Simulation summary

Ru6ZrP4 (P-6m2) was studied in PET-OMAD-S (machine-learned potential), where its bulk modulus equals 250 GPa.

Within DFT-r2SCAN, hexagonal K2SiF6 (P6_3mc) is found to have a bulk modulus of 30 GPa.

Hg3HfTe2Br6 (P-3m1) was studied in r²SCAN+rVV10, where its bulk modulus equals 23 GPa.

Within DFT-r2SCAN, InB5O10H2 (C2) is found to have a bulk modulus of 197 GPa.

Within DFT-r2SCAN, Ti4GeN2 (Cmcm) is found to have a bulk modulus of 201 GPa.

Within DFT-r2SCAN, Ga2RhSc8 (C2/m) is found to have a bulk modulus of 74 GPa.

Within DFT-r2SCAN, delafossite CuNdO2 is found to have a bulk modulus of 117 GPa.

Within DFT-r2SCAN, ZnHf2Ge2As2 (P-4m2) is found to have a bulk modulus of 107 GPa.

Y8RuCu2 (C2/m) was studied in DFT-r2SCAN, where its bulk modulus equals 57 GPa.

Within DFT-r2SCAN, GaInAuCa (Amm2) is found to have a bulk modulus of 68 GPa.

Fe2Ni5Pd2 (C2/m) was studied in DFT-r2SCAN, where its bulk modulus equals 199 GPa.

Co6Sr11BaSi12O42 (P1) was studied in r²SCAN+U, where its bulk modulus equals 96 GPa.

Mg3Co2Mn (P4/mmm) (at the lattice parameters of MnCo2Tl3) was studied in SevenNet-0 (machine-learned potential), where its bulk modulus equals 21 GPa.

Within DFT-r2SCAN, Ir5Mg2B2As (P4/mbm) is found to have a bulk modulus of 231 GPa.

Within DFT-r2SCAN, AlBaSi (P6_3/mmc) is found to have a bulk modulus of 52 GPa.

Within r²SCAN+rVV10, C12H12BBrCdN8 (P4/n) is found to have a bulk modulus of 24 GPa.

ZnMg3S2Te2 (R3m) was studied in PET-OMat-S (machine-learned potential), where its bulk modulus equals 43 GPa.

Within DFT-PBEsol, CrTa8Zr7C16 (P-1) is found to have a bulk modulus of 284 GPa.

Within PET-OMAD-S (machine-learned potential), Ba4AlInSn2P2 (Pm) is found to have a bulk modulus of 23 GPa.

Mn2ZnO8 (P-3) was studied in r²SCAN+rVV10, where its bulk modulus equals 25 GPa.

WMnP2 (P6_3/mmc) was studied in DFT-PBEsol, where its bulk modulus equals 210 GPa.

Within r²SCAN+U+rVV10, CoN2H6Cl2 (C2/m) is found to have a bulk modulus of 27 GPa.

In the lab, FeGeO3 (phase not stated) shows a bulk modulus of 90 GPa. FeGeO3 (C2/c) was studied in r²SCAN+U, where its bulk modulus equals 106 GPa.

As measured, ZnSiO3 (C2/c) has a bulk modulus of 75 GPa (clinopyroxene HT-C2/c). Within DFT-r2SCAN, clinopyroxene ZnSiO3 is found to have a bulk modulus of 87 GPa.

Within DFT-r2SCAN, BiRhS (P213) is found to have a bulk modulus of 119 GPa.

BaAg2Se2 (I4/mmm) was studied in r²SCAN+rVV10, where its bulk modulus equals 57 GPa.

Within PET-MAD-S 1.6 (machine-learned potential), CaRb2F2I2 (I4/mmm) is found to have a bulk modulus of 20 GPa.

Sc2PSe (R-3m) was studied in DFT-r2SCAN, where its bulk modulus equals 94 GPa.

Within DFT-r2SCAN, Mo3Bi10O24 (C2) is found to have a bulk modulus of 62 GPa.

Cu2Y8S (C2/m) was studied in DFT-r2SCAN, where its bulk modulus equals 51 GPa.

Experimentally, Ru4LaP12 (Im-3) has a bulk modulus of 172 GPa (powder, high-pressure synchrotron XRD). Ru4LaP12 (Im-3) was studied in revPBE+D3, where its bulk modulus equals 186 GPa.

Experiment gives B2O3 (amorphous, glass) a bulk modulus of 14.2 GPa (ultrasonic). Within r²SCAN+rVV10, alpha-B2O3 (P3_121) is found to have a bulk modulus of 60 GPa.